EuYSi4N7 in P63mc; DFT (r2SCAN); B/G ratio 1.70; longitudinal acoustic velocity 8.23 km/s; transverse sound velocity 4.72 km/s; mean acoustic wave velocity 5.25 km/s; Debye temperature θD 686 K; amorphous limit of the lattice thermal conductivity 1.9 W/mK
FeIrO₅ in P-1; r²SCAN+U (remark: metallic, and in good metals electrons carry most of the heat); B/G ratio 1.43; longitudinal acoustic velocity 5.14 km/s; transverse sound velocity 3.10 km/s; mean acoustic wave velocity 3.42 km/s; Debye temperature θD 454 K; amorphous limit of the lattice thermal conductivity 1.2 W/mK
NbCo₄Ga₃ in R-3m; DFT (r2SCAN) (remark: metallic, and in good metals electrons carry most of the heat); B/G ratio 2.26; longitudinal acoustic velocity 5.71 km/s; transverse sound velocity 3.01 km/s; mean acoustic wave velocity 3.37 km/s; Debye temperature θD 434 K; amorphous limit of the lattice thermal conductivity 1.2 W/mK
YMg₂Pd₄Al in R-3m; DFT (r2SCAN) (remark: metallic, and in good metals electrons carry most of the heat); B/G ratio 3.27; longitudinal acoustic velocity 4.52 km/s; transverse sound velocity 2.10 km/s; mean acoustic wave velocity 2.37 km/s; Debye temperature θD 275 K; amorphous limit of the lattice thermal conductivity 0.74 W/mK
Ti (titanium) in R-3m; DFT (r2SCAN) (remark: metallic, and in good metals electrons carry most of the heat); B/G ratio 2.35; longitudinal acoustic velocity 6.31 km/s; transverse sound velocity 3.29 km/s; mean acoustic wave velocity 3.68 km/s; Debye temperature θD 423 K; amorphous limit of the lattice thermal conductivity 1.1 W/mK; vs experiment: Ti (P63/mmc): longitudinal speed of sound 6100 m/s (typical value), transverse speed of sound 3182 m/s (293 K), mean speed of sound 3.499 km/s (Debye average of CRC Handbook measured speeds); Ti (α, A3, P63/mmc): Debye temperature 415 K
Hf₄CoAg in P4/mmm; DFT (r2SCAN) (remark: metallic, and in good metals electrons carry most of the heat); B/G ratio 1.97; longitudinal acoustic velocity 4.05 km/s; transverse sound velocity 2.23 km/s; mean acoustic wave velocity 2.49 km/s; Debye temperature θD 277 K; amorphous limit of the lattice thermal conductivity 0.66 W/mK
MnSb₂F₈ in C2/m; r²SCAN+U+rVV10; B/G ratio 2.79; longitudinal acoustic velocity 3.54 km/s; transverse sound velocity 1.74 km/s; mean acoustic wave velocity 1.96 km/s; Debye temperature θD 239 K; amorphous limit of the lattice thermal conductivity 0.65 W/mK
Ti2NiRh5 in Pbam; DFT (r2SCAN) (remark: metallic, and in good metals electrons carry most of the heat); B/G ratio 1.90; longitudinal acoustic velocity 6.39 km/s; transverse sound velocity 3.55 km/s; mean acoustic wave velocity 3.96 km/s; Debye temperature θD 494 K; amorphous limit of the lattice thermal conductivity 1.3 W/mK